Calculated properties

At the LAK level, a zinc-on-aluminum substitution (site 2 of 4) in ordered AlSe<sub>0.75</sub>S<sub>0.25</sub> (space group P3m1) (1 in 16) (remark: doubtful: the moment doesn't fit the electron count, so bands are partly filled on this k-mesh) shows a M<sub>tot</sub> per cell of 0.569 μB and a maximum local spin moment of 0.036 μB. According to r2SCAN+rVV10, ordered SnBr<sub>0.5</sub>Cl<sub>1.5</sub> (space group P2<sub>1</sub>/m) has a volume of 26.9 Å³/atom. According to GW (G0W0 from PBEsol), ordered Sc<sub>0.5</sub>In<sub>0.5</sub>N (space group P-4m2) (-1.2% uniaxial strain along [001]) has a calculated energy gap of 2.17 eV. At the PBEsol+D3(BJ) level, CaMg<sub>2</sub>As<sub>2</sub> (space group P-3m1) (+1.5% biaxial strain in the (0001) plane) shows a calculated energy gap of 1.02 eV. According to PET-MAD-S 1.6 (machine-learned potential), YGaN<sub>2</sub> (space group P-4m2) has a min. optical phonon freq. at Γ (imag. as negative) of 176.7 cm⁻¹. At the r2SCAN meta-GGA level, Ta<sub>3</sub>NiH<sub>4</sub> (space group P4/mmm) shows a highest Γ-point phonon frequency without LO–TO splitting of 1384 cm⁻¹, a lowest optical phonon frequency of 76 cm⁻¹ and a frequency ω for in-phase motion of hydrogen and its periodic copies of 1250 cm⁻¹. According to GW (G0W0 from r2SCAN), half-Heusler HfPtSn has a calculated energy gap of 1.15 eV. According to a learned potential, harmonic, on a structure that the potential relaxed and DFT didn't, Li4Pd2HF (space group P-6m2) has a wavenumber of the lowest-lying q = 0 optical phonon computed with an ML potential (negative for an unstable mode) of 33 cm⁻¹, a maximum phonon frequency at Γ from a machine-learned interatomic potential (no NAC) of 851 cm⁻¹, a lowest phonon frequency at cell-doubling wavevectors from a machine-learning potential (negative if imaginary) of 21 cm⁻¹, a largest imaginary phonon frequency from a machine-learning potential (given as negative, 0 if none) of 0 cm⁻¹, a phonon ω<sub>max</sub> (MLIP) of 1064 cm⁻¹ and an average phonon frequency from a machine-learning interatomic potential of 349 cm⁻¹. According to r2SCAN+U, Na<sub>3</sub>Fe<sub>4</sub>O<sub>8</sub> (space group P-4) has a maximum local magnetic moment of 3.71 μB, a net magnetization of 0.06 T and an energy advantage of parallel spin alignment over the best alternative arrangement of -223 meV per magnetic atom. According to GGA-PBEsol, neutral antisite germanium on the carbon sublattice (next to 1 Ge and 3 Si) in ordered Ge<sub>0.5</sub>Si<sub>0.5</sub>C (space group R3m) (28-atom cell, from the pure elements) has a formation energy of 3.01 eV. At the r2SCAN+rVV10 level, Na<sub>3</sub>LaSb<sub>2</sub> (space group P2<sub>1</sub>/m) shows a crystal density of 4.17 g/cm^3 and a cohesive energy per atom of 3.04 eV atom⁻¹. According to r2SCAN meta-GGA, β-AgI (space group P63mc) (at 1 GPa) has a volume of 34.4 Å³/atom. As measured, AgI (P63mc) at ambient pressure has a volume of 34.03 Å³/atom (diffraction).